Simulation summary

compound & space group & experiment & functional & remark & highest optical phonon frequency at Γ [1/cm] \\
\hline
ZnIrF6 & R-3 & - & SevenNet-0 (machine-learned potential) & without LO-TO splitting & 581 \\
rhombohedral Al$_2$O$_3$ & R$\bar{3}$, rhombohedral & Al2O3 (corundum, R-3c): highest zone-centre phonon = 751 cm⁻¹ (ceramic, Raman backscattering) & DFT-PBEsol & without LO-TO splitting & 725 \\